Computed values

We ran DFT-r2SCAN on CuNi₂Y₆ (No. 71) and found that its small-sphere absorption in water over the 400–700 nm range is 19 μm²/μm³ and its small-sphere absorption in water over the 700–1350 nm range is 5.4 μm²/μm³.

We ran DFT-r2SCAN on fct PtCo (-2.4% uniaxial strain along [110]) and found that its cell length a is 2.684 Å, its unit-cell edge length c is 3.733 Å, its density ρ is 15.71 g/cm³, its mean nearest-neighbour distance is 2.625 Å, its shortest Co–neighbor distance in the first coordination shell is 2.625 Å and its longest Co bond length in the first coordination shell is 2.699 Å. As measured, unstrained PtCo (P4/mmm) has a = 2.691, c = 3.684 Å (diffraction). As measured, unstrained PtCo (phase not stated) has a density of 15.74 g/cm³ (annealed, partially ordered).

We ran HSE12+SOC on Zn₂Ca₂SiGe (No. 187) and found that its frequency of the lowest Γ-point optical mode (negative values denote imaginary frequencies) is 80.41 cm^-1.

We ran r²SCAN with HSE06 band edges on Ti_Sn in SnTi₂O₆ (No. 162) (in the growth that favours it most) (remark: further charges may be stable) and found that its defect formation energy of the +3 charge state for EF at the valence band edge is -1.85 eV, its defect formation energy of the +2 charge state for EF at the valence band edge is -0.60 eV and its defect formation energy of the 0 charge state for EF at the valence band edge is 0.55 eV.

When Al₂O₃–SiO₂ glass (62.6 mol% Al₂O₃, 37.4 mol% SiO₂) is calculated with r²SCAN+rVV10 (remark: a learned potential made the glass; this method failed its lab check; its conductivities tend to be low), the κAF at 100 K is 0.504 W/m·K, the κAF at 150 K is 0.791 W/m·K, the κAF at 200 K is 1.01 W/m·K, the κAF at 250 K is 1.18 W/m·K, the κAF at 400 K is 1.45 W/m·K and the κAF at 500 K is 1.54 W/m·K.

When hafnium monosilicide (No. 63) is calculated with PET-MAD-S 1.6 (machine-learned potential), the cell volume per atom is 17 Å³/atom. As measured, HfSi (Pnma) has a volume of 16.97 Å³/atom (diffraction).

We ran DFT-r2SCAN on inverse perovskite InNd₃N and found that its minimum Nd–N interatomic distance is 2.51 Å and its minimum Nd–In interatomic distance is 3.55 Å.

When YSmO₂Br₂ (No. 99) is calculated with r²SCAN+rVV10, the ab-plane effective electron mass is 0.57 mₑ and the electron effective mass along the c axis is 1.1 mₑ.

When VAg₂Se₄ (No. 111) is calculated with r²SCAN+rVV10, the ρλ along the worst axis is 33.6 ×10⁻¹⁶ Ω m².

When U₂PaRb₂S₆ (No. 12) is calculated with r²SCAN+rVV10, the hole effective mass along [100] is 8.4 mₑ and the hole eff. mass (b direction) is 9.1 mₑ.

We ran PET-OMat-S (machine-learned potential) on Ag₂W₂NbTa₃ (No. 25) and found that its cell volume per atom is 18 Å³/atom.

When Mg_Ga in zinc-blende gallium(III) phosphide is calculated with DFT-HSE06, the total magnetic moment in charge state -1 is 0 μB.

When ScAl3O6 (P-6m2) (on the lattice of ScGa3O6) is calculated with HSE12, the theoretical Eg is 4.7 eV.

We ran r²SCAN+rVV10 with HSE06 band edges on V_H in dilithium naphthalenedicarboxylate (No. 14) (site 4e at 0.5 0.05 0.17, in equilibrium with the phases into which the crystal would decompose) (remark: further charges may be stable) and found that its defect formation energy of the +1 charge state for EF at the valence band edge is 1.58 eV and its defect formation energy of the 0 charge state for EF at the valence band edge is 2.17 eV.

When Sr₆YScB₆O₁₈ (No. 148) is calculated with DFT-r2SCAN, the B is 77.3 GPa.

We ran DFT-HSE06 on SnPd₅Ge (No. 123) and found that its theoretical fundamental gap including spin–orbit effects is 0.00 eV.

We ran DFT-r2SCAN on BaRhZn3 (C2/m) and found that its density of electronic states at εF is 0.51 per eV per atom.

When MnCa₂N₃ (No. 2) is calculated with DFT-HSE06, the magnetic moment is 0.0 μ_B/atom.

We ran r²SCAN + SOC on HfTi4Bi (C2/m) and found that its magnetocrystalline anisotropy K is 0.38 MJ/m³ and its magnetocrystalline anisotropy (MCA) is 0.069 meV per magnetic atom.

When lanthanum silver oxysulfide (No. 54) is calculated with DFT-HSE06, the theoretical Eg (direct) is 3.44 eV and the theoretical fundamental gap including spin–orbit effects is 3.37 eV.

When gurimite (barium orthovanadate) (+1.5% uniaxial strain along [1-100]) is calculated with DFT-r2SCAN, the frequency of the lowest Γ-point optical mode (negative values denote imaginary frequencies) is 39.05 cm^-1, the average ε∞ is 3.667 and the n_avg (long-wavelength limit, mean over directions) is 1.915.

We ran PET-OMAD-S+D3(BJ) (machine-learned potential) on Cu2CdSnSe3Te (Cm) and found that its cell volume per atom is 24 Å³/atom.

When Al2TiCl8 (P21/c) is calculated with DFT-HSE06, the theoretical Eg (direct) is 3.17 eV.

When interstitial V in V2O3(SeO3)2 (P21/c) is calculated with r²SCAN+rVV10 with HSE06 band edges (remark: further charges may be stable), the emission linewidth at 300 K for hole capture by the +2 charge state is 0.53 eV.